Calculated properties

amorphous Si81La10B9 oxynitride with 77% N was studied in r2SCAN meta-GGA (remark: a learned potential made the glass), where its static dielectric constant equals 9.325.

V2WAl (space group Ama2) was studied in r2SCAN meta-GGA, where its states at the Fermi level equals 0.91 per eV per atom.

Within MACE-MPA-0 (machine-learned potential), InAu2Bi (space group Pm) (at 8 GPa) (remark: doubtful: it relaxed to a cell whose proportions differ from the given one's by over 8%) is found to have a lowest optical phonon at the zone centre (negative if imaginary) of 38.03 cm⁻¹.

Rb2Al2Sb2O7 (space group P-3m1) was studied in r2SCAN meta-GGA, where its mean on site force constant (Rb) equals 40 N/m, its mean on site force constant (Al) equals 455 N/m, its mean on site force constant (Sb) equals 391 N/m and its mean on site force constant (O) equals 250 N/m.

Within r2SCAN meta-GGA, CaCu(SeO3)2 (space group C2/c) is found to have an energy above hull of 4 meV/atom, a cohesive energy of 4.22 eV/atom and a density of 4.19 g/cm³.

NbRu2Cu (space group P4/mmm) was studied in r2SCAN meta-GGA, where its absorption of a small sphere in water (400 to 700 nm) equals 7.1 μm²/μm³ and its absorption of a small sphere in water (700 to 1350 nm) equals 3.5 μm²/μm³.

As measured, As2O3 (P21/c) has a volume of 15.41 Å³/atom (diffraction). Within r2SCAN+rVV10, claudetite (arsenic(III) oxide) (space group P2_1/c) is found to have a volume of 15.3 Å³ per atom.

HgTeO3 (space group P-1) was studied in HSE06 hybrid DFT, where its calculated least direct gap equals 3.82 eV.

Within r2SCAN meta-GGA, abrupt SiO2/Si(001) interface containing interstitial hydrogen (0.84×10¹⁴ cm⁻²) (remark: another sort of site lies lower; a nearly equal site gives another shift; an idealized interface; this method failed its lab check) is found to have a segregation energy (from the interior of Si) of -0.08 eV and a potential step from the dopant (rise of SiO2's bands against Si's) of -0.20 eV.

Pt2Al3 (space group P-3m1) was studied in PBEsol with spin–orbit coupling, where its electron phonon coupling lambda equals 0.17, its three lowest branches share of lambda equals 27 %, its superconducting temperature equals 0.00 K, its superconducting temperature anisotropic equals 0.00 K, its Sommerfeld coefficient with phonon enhancement equals 2.5 mJ/(K² mol of formula units) and its states of both spins at Fermi level equals 0.18 per eV per atom.

Ru-99 Mossbauer data on Ni3Ru2Ir4 (space group C2/m) was studied in r2SCAN meta-GGA, where its isomer shift against Ru metal (Ru) equals -0.12 mm/s, its quadrupole coupling (Ru) equals 0.21 mm/s, its field gradient Vzz (Ru) equals 2.66 ×10²¹ V/m² and its field gradient's asymmetry (Ru) equals 0.92.

Zn7Al2 (space group P-31m) was studied in r2SCAN meta-GGA, where its wavelength (dip in reflectance) equals 490 nm and its reflectance (dip in reflectance) equals 76 %.